Calculated properties

According to r2SCAN+rVV10, cubic Cu3Te4W (P-43m) has a reflectance at 450 nm of 33 %, a reflectance at 550 nm of 46 %, a reflectance at 633 nm of 44 % and a reflectance at 650 nm of 44 %. According to r2SCAN with HSE06 band edges, O-site Cl in monoclinic Hf3N2O3 (Cm) (site 2a at 0.81 0 0.32) has an emission FWHM at room temperature for hole capture in charge state 0 of 0.59 eV. At the r2SCAN+SOC level, the (100) surface of BaTeSe (Imm2) (8.7 Å film) (remark: doubtful: it includes the strain energy of another functional's geometry) shows a γ_surf of 0.5 J m-2. At the r²SCAN level, YMg2Au3 (P-3m1) shows an Y 4d projected DOS at the Fermi level (states/eV per Y atom) of 1.03 and an Au 5d projected DOS at the Fermi level (states/eV per Au atom) of 0.054. According to r2SCAN with HSE06 band edges, Mg-site Pm in orthorhombic MgO5Se2 (Pbcn) (in the growth that favours it most) (remark: further charges may be stable) has an E_f(q = +1, EF = E_VBM) of -0.48 eV, an E_f(q = 0, EF = E_VBM) of 2.53 eV and an E_f(q = -1, EF = E_VBM) of 5.45 eV. At the r²SCAN level, orthorhombic Al8Ir2Rh (Immm) shows a σ_abs/V for a small spherical nanoparticle in water at λ = 400–700 nm of 13 μm²/μm³ and a σ_abs/V for a small spherical nanoparticle in water at λ = 700–1350 nm of 5.8 μm²/μm³. According to rMS-RPBEl, CuAu-ordered CuInS2 (+0.5% uniaxial strain along [110]) has a V/N of 22 Å^3/atom. When unstrained CuInS2 (I-42d) is measured, the volume is 21.22 Å³/atom (diffraction). According to r²SCAN, the (1 3 1) face of orthorhombic Ge3Y (Cmcm) has a γ_surf of 0.9 J m-2. At the r2SCAN+rVV10 with HSE06 band edges level, GaP(111)A [F-43m]/GaAs(111)B [F-43m], fit 4 (remark: not checked against measurements) shows a barrier height for holes going from GaP to GaAs of -0.51 eV and a barrier height for electrons going from GaAs to GaP of 0.39 eV. According to r²SCAN, Cu17Mg7O24 (Pmm2) has an E_above_hull of 45 meV per atom, an E_coh of 4.42 eV atom⁻¹ and a mass per unit volume of 5.67 g/cc. According to r²SCAN, orthorhombic Ca3CrN3 (Cmcm) (at 300 K) has a lattice thermal conductivity κL of 8.7 W m⁻¹ K⁻¹, a lattice thermal conductivity κl in the absence of isotopic disorder of 8.8 W m⁻¹ K⁻¹, a lattice thermal conductivity κL for 100 nm grains of 5.5 W m⁻¹ K⁻¹, a lattice component of thermal diffusivity of 4.0 mm²/s, an isochoric heat capacity Cv of 2.17 MJ/(m³ K) and a heat-capacity-weighted relative anharmonic linewidth (% of phonon frequency) of 1.4. At the r²SCAN level, rhombohedral C5Si2TiW2 (R3m) (+3% uniaxial strain along [0001], other dimensions held) shows an average nearest-neighbour interatomic distance of 1.968 Å, a minimum distance from Ti to its nearest neighbors of 1.998 Å and a longest Ti–neighbour distance in the first coordination sphere of 2.201 Å. According to r²SCAN, Ta8Nb3W2 (P-1) has a dNN(Nb–Nb) of 2.77 Å and a Ta–W nearest-neighbor distance of 2.77 Å. According to r²SCAN, orthorhombic La2PdSn6 (Amm2) has a La 5d projected DOS at the Fermi level (states/eV per La atom) of 0.40, a La 4f projected DOS at the Fermi level (states/eV per La atom) of 0.064, a Pd 4d projected DOS at the Fermi level (states/eV per Pd atom) of 0.11, a Sn 5s projected DOS at the Fermi level (states/eV per Sn atom) of 0.030 and a Sn 5p projected DOS at the Fermi level (states/eV per Sn atom) of 0.20. According to AM05, the (110) surface of Ti4Ta2C5 (C2/m) (8.8 Å film) has a theoretical E_gap of 0.0 eV. At the GGA-PBEsol level, tetragonal Nb7Ru (I4/mmm) shows a lowest zone-center optical phonon frequency (negative if imaginary) of 127.4 cm-1.